Simulation summary

Within PBE, rock-salt MgSe (Fm-3m) (+3% uniaxial strain along [110], other dimensions held) is found to have a hole effective mass mh* harmonically averaged over directions of 0.339 mₑ, a strain energy of 6.748 meV atom⁻¹ and a longitudinal stress in uniaxial tension (+) or compression (−) of 3.249 GPa. Within PBE, CrMoI6 (Fdd2, No. 43) is found to have a calculated energy band gap of 0.74 eV. Ti2RuCu (P4/mmm, No. 123) was studied in PET-OMAD-S (machine-learned potential), where its V/N equals 14.1 Å³/atom. rubidium hexafluoronickelate(IV) (Fm-3m, No. 225) was studied in DD-r2SCANH with spin-orbit coupling, where its calculated energy band gap equals 8.07 eV. SrCa2SnS4 (P2/m, No. 10) was studied in r2SCAN+rVV10, where its Raman shift of the strongest line above 50 cm⁻¹ equals 265 cm^-1, its Raman efficiency of the most intense line above 50 cm⁻¹ equals 163.5 10⁻⁹ per cm and steradian, its Raman efficiency summed over all non-longitudinal modes above 50 cm⁻¹ equals 593.8 10⁻⁹ per cm and steradian, its area of the strongest Raman peak normalized to the total area above 50 cm⁻¹ (LO phonons omitted) equals 28 % and its highest Γ-point phonon frequency without LO–TO splitting equals 265 cm^-1. Within HSE06, trifluorosilane (Cmc2_1, No. 36) is found to have a calculated energy band gap of 10.13 eV. Hg2Nb4O5 (P4/mmm, No. 123) was studied in isotropic Eliashberg theory in r2SCAN, where its Tc obtained from the isotropic Eliashberg equations with the r²SCAN functional equals 2.1 K. Experiment gives SiP2 (Pbam) an optical gap of 1.89 eV (300 K, optical absorption). Within r2SCAN+rVV10, orthorhombic SiP2 (Pbam) is found to have a calculated energy band gap of 1.39 eV.